Computed values

Q: What does r²SCAN give for PuWB3 (plutonium tungsten boride) [P21/m]?
A: The energy above hull (E_hull) is 0.0 meV per atom, the cohesive energy is 6.48 eV/atom, the DOS(E_F) is 0.41 per eV per atom, the unenhanced Sommerfeld coefficient γ is 4.80 mJ/(mol K²), the ρ_calc is 13.35 g/cm^3 and the formation energy E_f calculated with spin–orbit coupling (SOC) is -0.538 eV/atom.

Task: estimate the r²SCAN result for Hf2NiN (hafnium nickel nitride) [Cmcm].
Answer: energy above hull (E_hull) 74 meV per atom, cohesive energy 6.68 eV/atom, DOS(E_F) 0.44 per eV per atom, unenhanced Sommerfeld coefficient γ 4.16 mJ/(mol K²), ρ_calc 12.88 g/cm^3 and formation energy E_f calculated with spin–orbit coupling (SOC) -1.143 eV/atom

Q: What does PBEsol+DMFT give for the Nb-Mn-Co compound NbMn4Co [F-43m]?
A: The Sommerfeld coefficient γ is 12.330 mJ/(mol K²).

Task: estimate the r2SCAN+U result for CoSnO3 (cobalt tin oxide) [R3c].
Answer: heat capacity at 50 K and constant volume 11.0 J/(mol K), heat capacity at 100 K and constant volume 37.5 J/(mol K), heat capacity at 200 K and constant volume 76.5 J/(mol K), heat capacity at 298 K and constant volume 96.5 J/(mol K), heat capacity at 600 K and constant volume 116.0 J/(mol K) and heat capacity at 1000 K and constant volume 121.5 J/(mol K)

Task: estimate the r²SCAN result for Ta5B6 (tantalum boride) [Cmmm].
Answer: volume V at T = 300 K 10.73 A^3/atom, density at 300 K 13.64 g/cm^3, static bulk modulus B_0 304 GPa, inverse compressibility at 0 K 298 GPa, inverse compressibility at 300 K 296 GPa and constant-pressure heat capacity at 300 K 201 J/(mol K)
Experiment gives it a volume of 10.61 Å³/atom (diffraction).

Q: What does r²SCAN give for Y4CoCu3 [Pmm2]?
A: The energy above hull (E_hull) is 28 meV per atom, the cohesive energy is 4.29 eV/atom, the DOS(E_F) is 0.68 per eV per atom, the unenhanced Sommerfeld coefficient γ is 12.88 mJ/(mol K²) and the ρ_calc is 5.92 g/cm^3.

Q: What does r²SCAN give for the Ti-Fe-Ir compound Ti3FeIr2 [P4/mmm]?
A: The energy above hull (E_hull) is 39 meV per atom, the cohesive energy is 6.22 eV/atom, the DOS(E_F) is 0.54 per eV per atom, the unenhanced Sommerfeld coefficient γ is 7.56 mJ/(mol K²), the ρ_calc is 11.25 g/cm^3 and the formation energy E_f calculated with spin–orbit coupling (SOC) is -0.722 eV/atom.

Q: What does r2SCAN+rVV10 give for the Ba-Ga-Bi compound BaGaBi [P63mc]?
A: The energy above hull (E_hull) is 103 meV per atom, the cohesive energy is 3.30 eV/atom, the DOS(E_F) is 0.08 per eV per atom, the unenhanced Sommerfeld coefficient γ is 0.57 mJ/(mol K²), the ρ_calc is 6.84 g/cm^3 and the formation energy E_f calculated with spin–orbit coupling (SOC) is -0.685 eV/atom.

Q: What does PBEsol+DMFT give for the Ir-Ni-Cu compound IrNi3Cu3 [I4mm]?
A: The Sommerfeld coefficient γ is 62.258 mJ/(mol K²).

Task: estimate the r²SCAN result for Mg3In8 [C2/m].
Answer: energy above hull (E_hull) 25 meV per atom, cohesive energy 2.28 eV/atom, DOS(E_F) 0.38 per eV per atom, unenhanced Sommerfeld coefficient γ 10.0 mJ/(mol K²) and ρ_calc 6.17 g/cm^3

Q: What does r2SCAN+U give for FeTiO3 (iron titanium oxide) [Cc]?
A: The heat capacity at 50 K and constant volume is 9.0 J/(mol K), the heat capacity at 100 K and constant volume is 34.5 J/(mol K), the heat capacity at 200 K and constant volume is 75.5 J/(mol K), the heat capacity at 298 K and constant volume is 96.0 J/(mol K), the heat capacity at 600 K and constant volume is 116.0 J/(mol K) and the heat capacity at 1000 K and constant volume is 121.5 J/(mol K).
Measurements on FeTiO3 (ilmenite, R-3) find a heat capacity of 99.5 J/(mol K) (298 K).

Task: estimate the r²SCAN result for Ni15GaGe4 (nickel gallium germanide) [P4/mmm].
Answer: energy above hull (E_hull) 0.0 meV per atom, cohesive energy 4.66 eV/atom, DOS(E_F) 0.53 per eV per atom, unenhanced Sommerfeld coefficient γ 24.8 mJ/(mol K²) and ρ_calc 9.33 g/cm^3

Task: estimate the r²SCAN result for Pd20Te7 [R-3].
Answer: vibrational contribution to the entropy at 50 K 208 J/(mol K), vibrational contribution to the entropy at 100 K 516 J/(mol K), vibrational contribution to the entropy at 200 K 929 J/(mol K), vibrational contribution to the entropy at 298 K 1188 J/(mol K), vibrational contribution to the entropy at 600 K 1652 J/(mol K) and vibrational contribution to the entropy at 1000 K 1995 J/(mol K)

Q: What does PBEsol+DMFT give for the (101) surface of SmCo2Ge2 [I4/mmm] (11.0 Å film)?
A: The Sommerfeld coefficient γ is 16.255 mJ/(mol K²).

Q: What does r2SCAN+rVV10 give for Mn2CrSe6 [C2/m]?
A: The energy above hull (E_hull) is 7 meV per atom, the cohesive energy is 3.67 eV/atom, the DOS(E_F) is 0.27 per eV per atom, the unenhanced Sommerfeld coefficient γ is 5.67 mJ/(mol K²) and the ρ_calc is 5.51 g/cm^3.

Q: What does r2SCAN+rVV10 give for the Ba-Pd-Au-Bi compound Ba2Pd3AuBi4 [P-4m2]?
A: The energy above hull (E_hull) is 18 meV per atom, the cohesive energy is 3.85 eV/atom, the DOS(E_F) is 0.46 per eV per atom, the unenhanced Sommerfeld coefficient γ is 10.8 mJ/(mol K²), the ρ_calc is 10.18 g/cm^3 and the formation energy E_f calculated with spin–orbit coupling (SOC) is -0.637 eV/atom.